At the r2SCAN+U level, Ba1 Ca1 Fe4 O8 (P3̄1m) shows a density ρ of 4.48 g/cm^3 and a decomposition energy ΔE_d (compound minus competing phases) of -23 meV/atom.
At the r2SCAN+U level, C1 Cs3 Ni1 O5 (P1̄) shows a volume per atom of 22.0 Å³/atom.
At the DFT (r2SCAN) level, Co6 Pd1 Pt1 (Fm3̄m) shows a largest local moment of 2.12 μ_B, a μ_0M of 1.52 T, a magnitude of the spin polarisation of the Fermi-level density of states of 63 % and an energy gain of the FM state over the most stable alternative spin configuration of 168 meV per magnetic atom.
At the DFT (r2SCAN) level, Tl6UO12 (R-3) shows a volume per atom of 14.2 Å³/atom.
At the PBE0 level, Ga2 La2 O7 Sr1 (I4/mmm) shows a calculated E_g (direct) of 3.54 eV, a density ρ of 6.31 g/cm^3 and a decomposition energy ΔE_d (compound minus competing phases) of 111 meV/atom.
According to DFT (r2SCAN), CaZnSi (P63/mmc) has a room-temperature resistivity of 79.8 μΩ·cm.
At the hybrid DFT (HSE06) level, Ba2 O4 Re1 (I4/mmm) shows a calculated E_g (direct) of 2.68 eV and a density ρ of 8.04 g/cm^3.
At the hybrid DFT (HSE06) level, Co1 Lu2 O6 Rh1 (P2₁/c) shows a magnetic moment per atom of 0.00 Bohr magnetons per atom.
According to PBE+D4, a neutral Hᵢ center in silver(II) oxide (P4₂/mmc) (supercell size: 32 atoms) has a DOS within ~0.4 eV of E_F of 0.482 states/eV per atom.
At the hybrid DFT (HSE06) level, SrZnSn2O6 (R3) shows a volume per atom of 12.4 Å³/atom.
At the RPBE+D3 level, a 2D sheet of Al2 Cl1 P1 (Pmn2₁) (thickness of 2 layers) shows a cleaving energy of 0.12 J m-2.
At the an independent-particle absorption spectrum (r2SCAN, shifted to HSE06's gap) level, Ca1 Hf1 Pt2 Sb2 (P4̄m2) (gap: HSE06, wavelength: 589, thickness: 500) shows a calculated absorption onset relative to the band gap of 0.18 eV, a variation of the optical absorption onset with polarisation of 0.16 eV, an optical absorption coefficient α at 589 nm of 22.85 per μm, a photovoltaic efficiency limit for an absorber thickness of 500 nm of 25.4 %, a 589 nm refractive index of 4.81 and a Δn(589 nm) of 0.095.
According to DFT (r2SCAN), BaTiWO6 (P6322) has a calculated band-gap energy of 3.35 eV.
At the RPBE level, the (112̄0) facet of Bi3 Ni2 Pd2 Sb1 (P6̄m2) shows a RPBE ΔE_ads(*H) of -0.15 eV, a RPBE ΔE_ads(*O) of 0.83 eV and a RPBE adsorption energy difference E_ads(H) − E_ads(O) of -0.99 eV.
According to DFT (PBE), a Ti_Hf center in C2 Hf1 Nb1 (Pmmm) (+0.8% biaxial strain in the (100) plane (cubic {110}), 1 in 8 substituted) has a substitution energy E_sub of 0.35 eV.
At the DFT (r2SCAN) level, C12 In1 Li1 (P6/mmm) (remark: doubtful: it relaxed to a cell whose proportions differ from the given one's by over 8%) shows a DOS within ~0.4 eV of E_F of 0.217 states/eV per atom.
At the HSE06, on the structure from vdW-DF3-opt2 level, As1 Os1 P1 (Pmn2₁) shows a high-frequency dielectric constant (HSE06) of 15.12.
At the DFT (r2SCAN) level, Au2 Ba1 Sb2 (P4/nmm) shows a calculated band-gap energy of 0.00 eV.
According to PBEsol on HSE06 bands with spin–orbit coupling, Ca3 N1 Sb1 (Pm3̄m) has an isotropically averaged electron mobility μ_e at 300 K of 188.6 cm² V⁻¹ s⁻¹, an electron mobility parallel to the applied stress at 300 K of 188.6 cm² V⁻¹ s⁻¹, an average μ_e perpendicular to the stress direction at T = 300 K of 188.6 cm² V⁻¹ s⁻¹, a 300 K hole mobility μ_p, avg. over crystal directions of 271.2 cm² V⁻¹ s⁻¹, a μ_p (∥ stress, 300 K) of 271.2 cm² V⁻¹ s⁻¹ and a 300 K mobility of holes averaged over directions perpendicular to the stress of 271.2 cm² V⁻¹ s⁻¹.
At the r2SCAN+U+rVV10 level, CaMn2O4 (Pbcm) shows a volume per atom of 10.8 Å³/atom. Experiment gives it a volume of 10.64 Å³/atom (2 K, diffraction).
At the DFT (r2SCAN) level, Bi4 Co3 Mn1 O12 (P4mm) shows a density ρ of 8.13 g/cm^3, a decomposition energy ΔE_d (compound minus competing phases) of 80 meV/atom, a crystal binding energy relative to isolated atoms of 4.37 eV per atom and an electronic density of states at the Fermi level N(E_F) of 0.12 per eV per atom.
According to r2SCAN+D3(BJ)-ATM, Al2Sn (Fm-3m) (remark: without LO-TO splitting) has a highest Γ-point phonon frequency of 188 cm⁻¹.
According to DFT (r2SCAN), Ni2In-type MnNiGe has a density ρ of 7.92 g/cm^3, a crystal binding energy relative to isolated atoms of 4.21 eV per atom and an electronic density of states at the Fermi level N(E_F) of 0.47 per eV per atom.
At the r2SCAN (Freysoldt) level, 3-fold V_O with two dopant neighbors in La-doped HfO₂ at Δμ(O) = −2 eV shows a thermal ionization energy of the first trapped electron of 1.22 eV, a U (correlation energy) of 1.20 eV and an E_B of 2.65 eV.
According to DFT (r2SCAN), C1 Fe6 Mn1 Zn1 (I4̄m2) has a density ρ of 7.49 g/cm^3, a decomposition energy ΔE_d (compound minus competing phases) of 119 meV/atom, a crystal binding energy relative to isolated atoms of 4.39 eV per atom and an electronic density of states at the Fermi level N(E_F) of 0.43 per eV per atom.
At the DFT (PBE) level, Al3 Ce1 Ni6 (P6/mmm) shows a ΔE_f of -0.42 eV per atom.
According to r2SCAN+rVV10, Au1 Ba2 N1 (Pbcm) has a bulk modulus B of 38 GPa.
According to DFT (PBEsol), K2AgBr3 (P-3m1) (remark: doubtful) has a hole conductivity effective mass (directional harmonic mean) of 1.357 m_0.
At the hybrid DFT (HSE06) level, zinc-blende boron phosphide (uniaxially strained by -1% along [111]) shows a calculated band-gap energy of 2.05 eV. When unstrained BP (adamantine, F-43m) is measured, the band gap is 2.0 eV (300 K).
At the PBEsol+D3(BJ) level, Janus SnSSe (P3m1) shows a volume per atom of 22.5 Å³/atom.
At the DFT (PBEsol) level, C1 Nb2 Ti1 (P6₃/mmc) shows a volume per atom of 14.7 Å³/atom.
At the r2SCAN+rVV10 level, Ba1 Br4 In1 K1 (Pnma) shows a ΔE_f of -1.82 eV per atom.